First-principles data

We ran DFT (r2SCAN) on monoclinic CuGeSiP3 (space group Cm, #8) and found that its specific heat (300 K) is 0.499 J g⁻¹ K⁻¹.

We ran HISS on rocksalt UAs (remark: doubtful) and found that its V/N is 28 Å3/atom. Experimentally, it has a volume of 23.96 Å³/atom (diffraction).

We ran DFT (r2SCAN) on a random mixed crystal of V0.5Ta1.5O5 (space group C2/c, #15) and found that its mixing enthalpy is 13.7 meV per atom, its interaction parameter of mixing Ω_mix is 0.256 eV per shared site, its ρ is 7.73 g/cm3 and its deviation from Vegard's law, (V − V_Vegard)/V_Vegard is 0.4 %.

We ran DFT-PBEsol on the (110) facet of tetragonal Cu4Pt5W (space group P4/mmm, #123) (5.9 Å film) and found that its surface energy γ is 2.4 J/m2.

When cubic InRhRuZr (space group F-43m, #216) is calculated with DFT (r2SCAN), the bare plasma frequency ωpl is 1.93 eV, the vF,rms is 5.11 ×10⁵ m/s and the product of electrical resistivity ρ and carrier mean free path λ is 72.2 ×10⁻¹⁶ Ω m².

When orthorhombic IrZrMg (space group Pnma, #62) is calculated with DFT (r2SCAN), the Zr 4d orbital occupancy per atom is 3.3, the band center ε_4d − EF of occupied Zr states is -2.50 eV, the Ir 5d orbital occupancy per atom is 8.2 and the band center ε_5d − EF of occupied Ir states is -2.91 eV.

We ran r2SCAN+rVV10 with HSE06 band edges on a K self-interstitial (K_i) in triclinic AlK3P2 (space group P-1, #2) (in the growth that favours it most) and found that its ΔHf (EF = E_VBM + Eg/2) is 0.43 eV.

We ran DFT (r2SCAN) on tetragonal AuScBa (space group P4/nmm, #129) and found that its Sc-site μ_spin magnitude (incl. SOC) is 0.19 Bohr magnetons.

When hole-type charge carriers in cubic AgMgSb (space group F-43m, #216) is calculated with HSE06 + SOC, the Seebeck coefficient at 900 K and a carrier concentration of 1e+18 cm⁻³ is -1 uV/K, the Seebeck coefficient at 900 K and a carrier concentration of 1e+19 cm⁻³ is -1 uV/K, the Seebeck coefficient at 900 K and a carrier concentration of 1e+20 cm⁻³ is 1 uV/K and the Seebeck coefficient at 900 K and a carrier concentration of 1e+21 cm⁻³ is 19 uV/K.

We ran DFT (r2SCAN) on Sb-121 Mossbauer data on hexagonal Rh9Y3Si2Sb3 (space group P-62m, #189) and found that its Sb Mössbauer shift δ (w.r.t. InSb) is 1.87 mm/s, its antimony nuclear quadrupole coupling e²Qq is 1.06 mm/s, its antimony electric field gradient (Vzz) is -2.42 ×10²¹ V/m² and its ηQ(Sb) is 0.29.

When rhombohedral InYS2 (space group R3m, #160) is calculated with r2SCAN + SOC, the thermopower of the undoped material at 600 K assuming DOS-proportional scattering is 896 uV/K and the thermopower of the undoped material at 900 K assuming DOS-proportional scattering is 616 uV/K.

When Bi2Te3 (space group Fdd2) is calculated with DFT (r2SCAN) (remark: doubtful: it includes the strain energy of another functional's geometry), the E_form is -0.1 eV per atom. Experiment gives Bi2Te3 (rhombohedral, R-3m) a formation enthalpy of -18.7 kcal/mol (298 K).

We ran DFT (r2SCAN) on orthorhombic Sr3Li4P4 (space group Immm, #71) and found that its avg. Bader vol. (Li) is 3.7 Å³, its avg. Bader vol. (Sr) is 19.1 Å³ and its avg. Bader vol. (P) is 36.9 Å³.

We ran r2SCAN+rVV10 on C8H12O6P2 (space group P21/c) and found that its formation energy relative to the convex hull is 65 meV per atom, its cohesive energy Ec is 4.80 eV per atom and its ρ is 1.70 g/cm3.

We ran r2SCAN+rVV10 on amorphous In53Sn38Ge9 oxide (remark: a learned potential made the glass) and found that its mass density is 6.497 g/cm3, its Young modulus is 107.520 GPa, its average number of nearest neighbors per cation is 5.635, its avg. bond length is 2.092 Å and its formation energy E_f is -1.768 eV per atom.

We ran DFT (r2SCAN) on tetragonal AlNiPd2 (space group I4/mmm, #139) and found that its ρ is 9.26 g/cm3.